{"formula": "Co2PdSe12Ta4", "sg": "C2/m, no. 12", "case": "neutral v_Pd, Pd-rich growth conditions", "xc": "r²SCAN+rVV10", "unrelaxed formation energy E_f [eV]": 2.74, "change in net magnetisation [μ_B]": 0.0}
{"formula": "BiCrO4", "sg": "P2/c, no. 13", "xc": "r²SCAN+U+rVV10", "elastic stiffness constant C46 [GPa]": -8.4}
{"formula": "K3NiPd2O6", "sg": "C2/m", "xc": "r²SCAN+U", "μ0M [T]": 0.23}
{"formula": "B2 AuTm", "xc": "DFT (r2SCAN)", "Tm 5d PDOS at EF (states/eV/Tm atom)": 0.55, "Au 5d PDOS at EF (states/eV/Au atom)": 0.072}
{"formula": "BaCoNb2O8", "sg": "P-1, no. 2", "xc": "r²SCAN+U", "averaged Ba self-IFC [N/m]": 69, "averaged Co self-IFC [N/m]": 530, "averaged Nb self-IFC [N/m]": 588, "averaged O self-IFC [N/m]": 228}
{"formula": "wurtzite BN", "xc": "DFT (r2SCAN)", "electron effective mass mn* (density of states) [m_e]": 0.67, "NC (300 K) [cm⁻³]": 1.4e+19, "hole effective mass [m_e]": 0.92, "density-of-states mass md* for holes [m_e]": 1.5, "hole effective density of states (Nv) at 300 K [cm⁻³]": 4.6e+19, "valence-band separation Ev1 − Ev2 [eV]": 0.00}
{"formula": "tetragonal CaO3Ti", "sg": "I4/mcm, no. 140", "case": "ε_[001] = -2.25%, uniaxial", "xc": "DFT (PBEsol)", "V/N [Å^3/atom]": 11.0, "experiment": "unstrained CaO3Ti (I4/mcm): volume 11.76 Å³/atom (298 K, diffraction)"}
{"formula": "AgCa2IrO6", "sg": "P1, no. 1", "xc": "DFT (r2SCAN)", "E above hull [meV per atom]": 57, "atomization energy per atom [eV atom⁻¹]": 4.78, "density ρ [g/cc]": 6.11, "energy of formation including the spin-orbit interaction [eV atom⁻¹]": -1.670}
{"formula": "MoPdGeSi", "sg": "Pmn21", "xc": "hybrid DFT (HSE06)", "E_form [eV atom⁻¹]": -0.24}
{"formula": "AlCuLa", "sg": "Pnma, no. 62", "xc": "DFT (r2SCAN)", "elastic stiffness constant C44 [GPa]": 38.2, "elastic stiffness constant C55 [GPa]": 37.3, "elastic stiffness constant C66 [GPa]": 34.1}
{"formula": "Co2Ni5V", "sg": "Fmm2, no. 42", "xc": "DFT (r2SCAN)", "abs(CQ) for Co [MHz]": 12.4, "highest ν_NQR(Co) [MHz]": 2.38}
{"formula": "CCoKO7P", "sg": "P-1, no. 2", "xc": "r²SCAN+U", "E above hull [meV per atom]": 55, "density ρ [g/cc]": 3.13}
{"formula": "Au5Ca2Si", "sg": "I4mm, no. 107", "xc": "DFT (r2SCAN)", "optical dielectric constant (real part, 633 nm)": -9.4, "imaginary dielectric function ε2(633 nm)": 15}
{"formula": "BaLa", "sg": "P-3m1, no. 164", "case": "using the BaSr cell parameters", "xc": "DFT (r2SCAN)", "remark": "doubtful", "average vF [10⁵ m/s]": 1.750}
{"formula": "Tl2PbI2Br2", "sg": "I4/mmm", "xc": "r²SCAN shifted to the HSE06 gap with spin–orbit coupling", "long-wavelength refractive index": 2.41, "optical dielectric constant": 5.81, "real part of the complex refractive index at 589 nm": 2.66, "birefringence Δn at long wavelengths": 0.290, "optical birefringence at 589 nm": 0.615, "direct optical absorption onset E_onset at 1 μm⁻¹ [eV]": 1.62}
{"formula": "C10H6N4O5Zn", "sg": "P-1, no. 2", "xc": "r²SCAN+rVV10", "V/N [Å^3/atom]": 9.2}